crystal	symmetry	case	method	computed band gap [eV]	experiment
LuZr3Ni2	Cmmm	-	DFT (r2SCAN)	0.00	-
beryllium dihydroxide	P3_1	-	hybrid DFT (HSE06)	7.01	-
T2-MgAl2C2	-	-	r2SCANh	2.65	-
SrCd2Si2	I4/mmm	constrained to the SrCd2Ge2 lattice	optB88-vdW	0.00	-
LaCoO3	R-3c	-	r2SCANh	1.86	band gap = 0.8 eV (perovskite, approximate value)
Ni5AlSe	P4/mmm	-	DFT (r2SCAN)	0.00	-
LiFeTi2O6	R3	-	r2SCAN+U	2.69	-
TiOSe	R-3m	-	DFT (r2SCAN)	0.20	-
dilithium carbonate	Cmc2_1	-	r2SCAN0	8.62	Li2CO3 (C2/c): optical gap = 7.5 eV (roughly, between 7.1 and 7.6 eV by the onset's assumed shape, at 295 K, by reflection electron energy loss spectroscopy)
Tl2SeCl4	P4/mmm	-	hybrid DFT (HSE06)	2.63	-
wurtzite boron monoarsenide	P6_3mc	-	hybrid DFT (HSE06)	1.78	BAs (cubic, F-43m): band gap = 1.81 eV
ScAgP2S6	P-31c	sheet, 1 layer	DFT-LDA	1.80	-